Task: estimate the r²SCAN+rVV10 result for Hg4SiSe6 [No. 9].
Answer: computed band gap 0.32 eV

Task: estimate the DFT-r2SCAN result for Ba2MgPt4Sb3 [No. 115].
Answer: states at Fermi level with spin-orbit coupling 0.44 per eV per atom

Task: estimate the DFT-PBEsol result for Pb2Zn3STe4 [No. 160].
Answer: computed band gap 0.23 eV

Q: What does r²SCAN+rVV10 give for As2Te3O11 [P-1]?
A: The hole mass (at 19° from [110]) is 1.6 m_e, the hole mass (at 19° from the normal to the bc plane) is 2.1 m_e and the hole mass (at 16° from the normal to the ab plane) is 6.4 m_e.

Task: estimate the DFT-r2SCAN result for neutral Vac_Sc in Sc2CrFe3 [No. 194] (Sc-rich conditions).
Answer: defect formation energy 3.15 eV

Q: What does r²SCAN+rVV10 give for HgCd2S3 [No. 36]?
A: The energy above hull is 17 meV/atom, the cohesive energy is 2.69 eV/atom, the density is 5.72 g/cm³ and the formation energy with spin-orbit coupling is -0.590 eV/atom.

Task: estimate the DFT-r2SCAN result for Nb3MoGa2C2 [P3m1].
Answer: volume 14.1 Å³/atom

As measured, unstrained CaSiF6 (R-3) has a = 5.35, c = 13.583 Å (laboratory powder X-ray diffraction).
Q: What does DFT-HSE06 give for calcium fluosilicate (CaSiF6) [No. 148] ([0001] axis strained uniaxially by +2%)?
A: The lattice constant c is 13.96 Å, the mean distance to the nearest neighbour is 1.765 Å, the shortest distance from F to its first shell of neighbours is 1.694 Å and the longest distance from F to its first shell of neighbours is 1.694 Å.

Q: What does DFT-PBEsol give for CoSiGe [P4/mbm] (1 + 1 superlattice)?
A: The computed band gap is 0.00 eV.

Task: estimate the DFT-r2SCAN result for Sr2AgAuO4 [No. 12] (temperature: 600 K).
Answer: frequency below which heat is carried in 100 nm grains (50%) 68 cm-1 and frequency below which heat is carried in 100 nm grains (90%) 310 cm-1

Q: What does r²SCAN shifted to the HSE06 gap with spin–orbit coupling give for CsBiSnBr6 [No. 149]?
A: The refractive index at long wavelengths is 2.05, the electronic permittivity is 4.19, the refractive index at 589 nm is 2.19, the birefringence at long wavelengths is 0.011, the birefringence at 589 nm is 0.027 and the onset of direct absorption at 1 per μm is 2.55 eV.

Task: estimate the HSE06 with spin–orbit coupling result for free carriers (electrons) in NbIrSn [No. 216].
Answer: Seebeck coefficient at 600 K (doping 1e+18 per cm³) -532 μV/K, Seebeck coefficient at 600 K (doping 1e+19 per cm³) -336 μV/K, Seebeck coefficient at 600 K (doping 1e+20 per cm³) -157 μV/K and Seebeck coefficient at 600 K (doping 1e+21 per cm³) -59 μV/K

Q: What does DFT-r2SCAN give for La2Au3Ga4Al [No. 115]?
A: The Poisson ratio is 0.33, the density is 9.46 g/cm³ and the hydrostatic bulk modulus is 98.1 GPa.

Q: What does DFT-r2SCAN give for the (111) surface of ZnAl2O4 spinel [Fd-3m] (ending in half a plane of Al over Zn, from the bulk band edges)?
A: The surface electron affinity is 0.03 eV.

Q: What does r²SCAN+rVV10 shifted to the HSE06 gap give for InAlSe2 [Cm]?
A: The computed onset above band gap is 0.30 eV, the onset of direct absorption at 10 per μm is 1.96 eV, the direct absorption at 589 nm is 11 per μm and the efficiency of an ideal solar cell 0.5 μm thick by direct absorption is 24.5 %.

Task: estimate the HSE06 with spin–orbit coupling result for hole transport in SrCdGe [No. 62].
Answer: Seebeck coefficient at 900 K (doping 1e+18 per cm³) -42 μV/K, Seebeck coefficient at 900 K (doping 1e+19 per cm³) -39 μV/K, Seebeck coefficient at 900 K (doping 1e+20 per cm³) -12 μV/K and Seebeck coefficient at 900 K (doping 1e+21 per cm³) 56 μV/K

Q: What does HSE06 with spin–orbit coupling give for Sc4OsCl4 [No. 15]?
A: The undoped conductivity over relaxation time (best conducting, 600 K) is 8.8e-05 ×10¹⁸ per Ω m s, the undoped conductivity over relaxation time (best conducting, 900 K) is 0.0091 ×10¹⁸ per Ω m s, the undoped conductivity over relaxation time (second, 900 K) is 0.0012 ×10¹⁸ per Ω m s, the undoped conductivity over relaxation time (third, 600 K) is 1.3e-05 ×10¹⁸ per Ω m s and the undoped conductivity over relaxation time (third, 900 K) is 0.0011 ×10¹⁸ per Ω m s.

Q: What does AM05 give for MgB2GeO6 [R-3]?
A: The energy of formation is -2.35 eV/atom.

Q: What does DFT-r2SCAN give for ScNi2P2 [No. 139]?
A: The interband ε2 (0.5 eV) is 31, the interband ε2 (0.75 eV) is 40, the interband ε2 (1 eV) is 22, the interband ε2 (1.25 eV) is 29, the interband ε2 (1.5 eV) is 22 and the interband ε2 (2 eV) is 17.

Task: estimate the DFT-r2SCAN result for WMo11 [Immm].
Answer: reflectance (450 nm) 60 %, reflectance (550 nm) 59 %, reflectance (633 nm) 59 % and reflectance (650 nm) 59 %

Task: estimate the DFT-r2SCAN result for MgNaAgSnS4 [No. 82].
Answer: lowest optical phonon at the zone centre (negative if imaginary) 50.28 cm⁻¹, mean electronic relative permittivity 4.771 and long-wavelength refractive index (mean over directions) 2.184

Q: What does DFT-HSE06 give for KLiThSe3 [No. 63]?
A: The computed band gap is 3.12 eV.

Task: estimate the r²SCAN+rVV10 result for the Pd4S(001) (P-421c)/NiSi(001) (Pnma) interface.
Answer: work of separation 4.27 J/m², shortest distance across 2.27 Å and contact potential 0.11 eV

Q: What does r²SCAN+rVV10 give for a-ZrTaOx (Zr:Ta = 89:11) (remark: a learned potential made the glass)?
A: The density is 5.89 g/cm³.